| Crystal | Space group | System | experimental value | Theory | Remark | Result |
|---|---|---|---|---|---|---|
| epsilon-Fe3N | - | - | ordered moment 2 μB (powder, for Fe, SQUID magnetometry) | DFT (LDA) | - | electronic DOS in a window of about ±0.2 eV centered on the Fermi energy 1.022 states/eV per atom; spin polarization ratio near the Fermi energy -27.13 %; largest local spin magnetic moment μ_spin 1.625 μB |
| In3AlSe6 | R3 | - | - | rev-vdW-DF2 | - | electronic DOS in a window of about ±0.2 eV centered on the Fermi energy 0.125 states/eV per atom |
| SiSe | C2/m | - | - | rVV10 | - | electronic DOS in a window of about ±0.2 eV centered on the Fermi energy 0.065 states/eV per atom |
| Bi2Ca | Cmcm, orthorhombic | - | - | DFT (PBEsol) | - | electronic DOS in a window of about ±0.2 eV centered on the Fermi energy 0.375 states/eV per atom |
| AgAuHf | P4/nmm, tetragonal | (100)-oriented surface, film thickness 5.1 Å | - | DFT (PBEsol) | - | electronic DOS in a window of about ±0.2 eV centered on the Fermi energy 0.743 states/eV per atom |
| SnAgRh2 | Fm-3m, cubic | - | - | hybrid DFT (HSE06) | - | electronic DOS in a window of about ±0.2 eV centered on the Fermi energy 0.300 states/eV per atom; Fermi velocity averaged over the Fermi surface 6.742 10⁵ m/s; modulus of rigidity (Hill average) 62.40 GPa; polycrystalline Young's modulus (Hill) 168.2 GPa; single-crystal elastic constant C11 234.4 GPa; single-crystal elastic constant C12 159.3 GPa |
| Ru4Cu3Al3 | Cm | +1.6% biaxial strain in the (001) plane | - | DFT (r2SCAN) | - | electronic DOS in a window of about ±0.2 eV centered on the Fermi energy 0.851 states/eV per atom; total energy per atom referenced to zero strain 3.981 meV atom⁻¹; mean biaxial stress (tension positive) 3.240 GPa |
| Ni2Mo | I4/mmm, tetragonal | (001)-oriented surface, film thickness 16.1 Å | - | DFT (LDA) | - | electronic DOS in a window of about ±0.2 eV centered on the Fermi energy 1.056 states/eV per atom |
| NiIrW2 | P4/mmm, tetragonal | - | - | WC | - | electronic DOS in a window of about ±0.2 eV centered on the Fermi energy 0.592 states/eV per atom; Fermi velocity averaged over the Fermi surface 4.525 10⁵ m/s |
| Cu2YbLiP2 | P-3m1, trigonal | - | - | DFT (PBEsol) | - | electronic DOS in a window of about ±0.2 eV centered on the Fermi energy 0.996 states/eV per atom |
| CoPd4Al5 | P4/mmm | - | - | DFT (PBEsol) | - | electronic DOS in a window of about ±0.2 eV centered on the Fermi energy 0.353 states/eV per atom; spin polarization ratio near the Fermi energy -0.10 %; largest local spin magnetic moment μ_spin 0.620 μB |
| CuSr2O3 | Immm, orthorhombic | +2.4% isotropic strain within the (001) plane | - | optB88-vdW | - | electronic DOS in a window of about ±0.2 eV centered on the Fermi energy 0.121 states/eV per atom; total energy per atom referenced to zero strain 9.100 meV atom⁻¹; mean biaxial stress (tension positive) 4.049 GPa |
| Au2PtY | I4/mmm, tetragonal | - | - | DFT (r2SCAN) | - | electronic DOS in a window of about ±0.2 eV centered on the Fermi energy 0.344 states/eV per atom; Fermi velocity averaged over the Fermi surface 6.848 10⁵ m/s |
| Ta2HfN | P4/nmm, tetragonal | - | - | DFT (PBEsol) | - | electronic DOS in a window of about ±0.2 eV centered on the Fermi energy 0.631 states/eV per atom; modulus of rigidity (Hill average) 81.72 GPa; polycrystalline Young's modulus (Hill) 219.0 GPa; single-crystal elastic constant C11 295.8 GPa; single-crystal elastic constant C12 197.6 GPa; single-crystal elastic constant C13 176.7 GPa |
| NiAg2W3 | P4/mmm, tetragonal | - | - | DFT (PBEsol) | - | electronic DOS in a window of about ±0.2 eV centered on the Fermi energy 0.799 states/eV per atom; modulus of rigidity (Hill average) 75.61 GPa; polycrystalline Young's modulus (Hill) 204.8 GPa; single-crystal elastic constant C11 455.5 GPa; single-crystal elastic constant C12 121.5 GPa; single-crystal elastic constant C13 165.7 GPa |
| Cu3Au-type Pt3Cr | - | -1.5% isotropic strain within the (001) plane | unstrained Pt3Cr (Pm-3m): ordered moment 2.88 μB (for Cr, polarized neutron diffraction) | LAK | - | electronic DOS in a window of about ±0.2 eV centered on the Fermi energy 1.283 states/eV per atom; spin polarization ratio near the Fermi energy 49.78 %; largest local spin magnetic moment μ_spin 3.242 μB; total energy per atom referenced to zero strain 5.972 meV atom⁻¹; mean biaxial stress (tension positive) -4.397 GPa |
| PtWHf2 | P4/mmm, tetragonal | - | - | hybrid DFT (HSE06) | - | electronic DOS in a window of about ±0.2 eV centered on the Fermi energy 0.498 states/eV per atom; Fermi velocity averaged over the Fermi surface 5.976 10⁵ m/s; modulus of rigidity (Hill average) 71.88 GPa; polycrystalline Young's modulus (Hill) 191.4 GPa; single-crystal elastic constant C11 276.3 GPa; single-crystal elastic constant C12 174.7 GPa |
| La2Mg6Ge3 | - | (10-10) slab, around 7 Å in thickness, indices relative to the ordered structure's axes | - | optB86b-vdW | - | electronic DOS in a window of about ±0.2 eV centered on the Fermi energy 0.382 states/eV per atom |
| NbMoRuC | P-6m2 | (11-20) surface, 4.5 Å film | - | vdW-DF3-opt1 | - | electronic DOS in a window of about ±0.2 eV centered on the Fermi energy 0.856 states/eV per atom |
| AlIn2Sc3 | P4/mmm, tetragonal | - | - | rev-vdW-DF2 | - | electronic DOS in a window of about ±0.2 eV centered on the Fermi energy 0.876 states/eV per atom |
| Zr2SbP | P63/mmc | - | - | DFT (r2SCAN) | - | electronic DOS in a window of about ±0.2 eV centered on the Fermi energy 0.248 states/eV per atom |
| CaNaK2F6 | Fm-3m, cubic | at 6 gigapascals | - | DFT (r2SCAN) | - | electronic DOS in a window of about ±0.2 eV centered on the Fermi energy 1.805 states/eV per atom |
| Al2PtCo3Cu2 | Pmmm, orthorhombic | - | - | DFT (r2SCAN) | - | electronic DOS in a window of about ±0.2 eV centered on the Fermi energy 0.474 states/eV per atom; spin polarization ratio near the Fermi energy -32.70 %; largest local spin magnetic moment μ_spin 1.797 μB |
| ordered In0.25Ga0.75P0.25Sb0.75 | Amm2, orthorhombic | - | - | r²SCAN+D4 | - | electronic DOS in a window of about ±0.2 eV centered on the Fermi energy 0.049 states/eV per atom |
| Au2CaGe2 | I4/mmm, tetragonal | - | - | r²SCAN+SOC | - | electronic DOS in a window of about ±0.2 eV centered on the Fermi energy 0.287 states/eV per atom |
| Cd2Ir3Zr2 | R-3m, rhombohedral | - | - | DFT (LDA) | - | electronic DOS in a window of about ±0.2 eV centered on the Fermi energy 0.506 states/eV per atom |
| AuPtY2 | Amm2, orthorhombic | in the Y2PtCu lattice | - | DFT (LDA) | - | electronic DOS in a window of about ±0.2 eV centered on the Fermi energy 0.601 states/eV per atom; Fermi velocity averaged over the Fermi surface 4.554 10⁵ m/s |
| CuPdP | F-43m | - | - | DFT (LDA) | - | electronic DOS in a window of about ±0.2 eV centered on the Fermi energy 0.479 states/eV per atom; Fermi velocity averaged over the Fermi surface 7.953 10⁵ m/s; Drude plasma energy ħω_p averaged over directions 7.630 eV; bulk resistivity × MFP, directional mean 6.822 10⁻¹⁶ Ω m² |
| TaNbRuCu | P2/m | - | - | DFT (r2SCAN) | - | electronic DOS in a window of about ±0.2 eV centered on the Fermi energy 0.690 states/eV per atom; Fermi velocity averaged over the Fermi surface 4.882 10⁵ m/s; Drude plasma energy ħω_p averaged over directions 5.864 eV; bulk resistivity × MFP, directional mean 8.378 10⁻¹⁶ Ω m² |
| Al2NbMo | P4/mmm, tetragonal | - | - | r²SCAN+rVV10 | - | electronic DOS in a window of about ±0.2 eV centered on the Fermi energy 0.591 states/eV per atom; Fermi velocity averaged over the Fermi surface 5.779 10⁵ m/s; Drude plasma energy ħω_p averaged over directions 6.762 eV; free-carrier plasma energy in the ab plane 6.915 eV; intraband plasma energy for polarisation parallel to the c axis 6.446 eV; bulk resistivity × MFP, directional mean 7.972 10⁻¹⁶ Ω m² |
| AlCu2Ta | P4/mmm, tetragonal | (110)-oriented surface, film thickness 8.1 Å | - | optB88-vdW | doubtful | electronic DOS in a window of about ±0.2 eV centered on the Fermi energy 0.580 states/eV per atom |
| HfTa | Pm-3m | -2.25% biaxial strain in the (001) plane | - | DFT (PBEsol) | - | electronic DOS in a window of about ±0.2 eV centered on the Fermi energy 1.784 states/eV per atom; Fermi velocity averaged over the Fermi surface 4.390 10⁵ m/s; mean biaxial stress (tension positive) -1.634 GPa |